First-principles data

DFT-r2SCAN predicts that the (100) surface of Li2BaAs2 [I4/mmm] (13.5 Å film) has a surface energy of 0.88 J/m2.
r2SCAN+rVV10 predicts that monoclinic C$_{12}$H$_{17}$NS$_2$ [P2$_1$] has an energy above hull of 135 meV/atom, a cohesive energy of 4.54 eV/atom and a density of 1.38 g/cm³.
r2SCAN+U gives tetragonal CuPtTaO$_6$ [P4$_2$nm] a resistivity times mean free path along worst axis of 879 ×10⁻¹⁶ Ω m² and a spin polarisation of current of -100 %.
r2SCAN+rVV10 gives CmBr2Cl [Pm] a sizes of spin moments (with spin-orbit coupling, Cm) of 6.62 μB.
r2SCAN+U gives CuSbO3F [P-1, triclinic] a Neel temperature of 8.4 K, a mean field temperature of 29 K, a Curie Weiss temperature of -39 K, a magnon bandwidth of 14 meV, a fastest magnon speed of 6.8 km/s and a slowest magnon speed of 1.3 km/s.
DFT-r2SCAN predicts that cubic ScIr$_2$Al [Fm-3m] has a volume of 14.9 Å³/atom.
MS0 gives rhombohedral SrHfF$_6$ [R-3m] a volume of 14.1 Å³/atom. Experiment gives SrHfF6 (P21/c) a volume of 15.94 Å³/atom (293 K, diffraction).
r2SCAN+rVV10 predicts that triclinic ScVMoO$_7$ [P-1] has a formation energy of -2.72 eV/atom.
r2SCAN+rVV10 predicts that a (100)-oriented tetragonal ScNb$_4$Te$_4$ surface [I4/m] has a surface energy of 0.82 J/m2.
PET-OMAD-S (machine-learned potential) predicts that HfZrO4 [Pmn21] (+1.5% uniaxial strain along [100]) has a volume of 9.9 Å³/atom.
PET-OMat-S (machine-learned potential) gives orthorhombic Ta$_2$Ti$_3$C$_5$ [Immm] a bulk modulus of 273 GPa.
DFT-r2SCAN gives a-Zr$_{0.52}$W$_{0.48}$ (remark: a learned potential made the glass) a density of 11.377 g/cm³, a mean coordination of 12.593, a mean bond length of 3.059 Å and a formation energy of 0.232 eV/atom.
r2SCAN+rVV10 gives hexagonal MgTe [P6$_3$/m] a field gradient Vzz (Mg) of 0.41 ×10²¹ V/m², a field gradient's asymmetry (Mg) of 0.84, a quadrupole coupling size (Mg) of 1.97 MHz, a highest NQR line (Mg) of 0.534 MHz, a field gradient Vzz (Te) of -6.62 ×10²¹ V/m² and a field gradient's asymmetry (Te) of 0.65.
DFT-r2SCAN gives monoclinic SnIrSSe$_3$ [Pm] a density of states within about 0.2 eV of the Fermi level of 0.428 states/eV per atom.
DFT-r2SCAN predicts that monoclinic TiTa$_2$VC$_4$ [P2/m] has a shear modulus of 223 GPa, a Young's modulus of 530 GPa, a Poisson ratio of 0.19, a density of 10.2 g/cm³, a hydrostatic bulk modulus of 285 GPa and a universal anisotropy index of 0.04.
DFT-r2SCAN gives monoclinic ZrTa$_5$C$_6$ [C2/m] a colour CIELAB (L*) of 75, a colour CIELAB (a*) of 9, a colour CIELAB (b*) of 26 and a colour CIELAB (C*) of 28.
DFT-r2SCAN gives monoclinic Ca$_2$Rh$_3$P$_2$ [C2/m] an elastic constant (C46) of -0.1 GPa.
DFT-r2SCAN predicts that orthorhombic Ca$_4$MnN$_4$ [Pnma] has an energy above hull of 66 meV/atom, a cohesive energy of 4.38 eV/atom and a density of 3.08 g/cm³.
DFT-r2SCAN gives HfZrTi2As2 [I4mm] (remark: metallic, and in good metals electrons carry most of the heat) a bulk over shear modulus of 1.91, a longitudinal sound speed of 5.55 km/s, a transverse sound speed of 3.08 km/s, a mean sound speed of 3.43 km/s, a Debye temperature of 394 K and a minimum lattice thermal conductivity of 0.97 W/(m K).
DFT-r2SCAN gives trigonal YScAl$_2$O$_6$ [P-3m1] a formation energy of -3.53 eV/atom.
DFT-r2SCAN gives orthorhombic CaAgIn$_4$ [Cmcm] an absorption of a small sphere in water (400 to 700 nm) of 11 μm²/μm³ and an absorption of a small sphere in water (700 to 1350 nm) of 2.7 μm²/μm³.
r2SCAN+rVV10 predicts that orthorhombic Ca(NH$_3$)$_2$(BH$_4$)$_2$ [Pbcn] has a mean electron effective mass of 0.77 m_e.
DFT (LDA) gives a slab model of the (100) surface of CsBi$_2$F$_7$ (about 7 Å thick (on the ordered crystal's own axes), with Br for the outermost F) an electron affinity of 4.15 eV.
r2SCAN+D3(BJ)-ATM predicts that rhombohedral CAl$_4$Cl$_6$O [R3m] has a formation energy of -1.08 eV/atom.
DFT-r2SCAN predicts that the (011) surface of orthorhombic BaF2 [Pnma] (ending in F over F and Ba, from the bulk band edges) has a surface electron affinity of 0.16 eV.
DD-RSH-CAM gives a Se vacancy defect in tetragonal ordered Sr$_{0.5}$Ca$_{0.5}$Se [P4/nmm] (site 2c at 0.25 0.25 0.38) (remark: further charges may be stable) a transition level above valence band (+2/+1) of 1.99 eV, a transition level below conduction band (+2/+1) of 1.63 eV, a transition level above valence band (+1/0) of 2.94 eV and a transition level below conduction band (+1/0) of 0.69 eV.
AM05+SOC gives hexagonal ZrZnCu [P-6m2] a volume of 15.5 Å³/atom.
DFT (LDA) gives the (010) surface of MgZn3SSe3 [Cm] (4.0 Å film) a surface ionization energy of 6.40 eV.
SCAN+rVV10 gives tetragonal YZn$_2$Ge [P4/mmm] a volume of 18.1 Å³/atom.
DFT-r2SCAN predicts that hexagonal ScGaO$_3$ [P6$_3$/mmc] has a mean longitudinal polar phonon of 72 meV.
DFT-HSE06 gives valence-band holes in rock-salt HoBi a Seebeck coefficient at 900 K (doping 1e+18 per cm³) of -14 μV/K, a Seebeck coefficient at 900 K (doping 1e+19 per cm³) of -13 μV/K, a Seebeck coefficient at 900 K (doping 1e+20 per cm³) of -12 μV/K and a Seebeck coefficient at 900 K (doping 1e+21 per cm³) of 13 μV/K.
DFT-r2SCAN predicts that rhombohedral VMn$_{11}$Ga$_2$Al$_2$ [R-3m] has a magnetisation of 0.81 T and a spin polarisation at Fermi level of -3 %.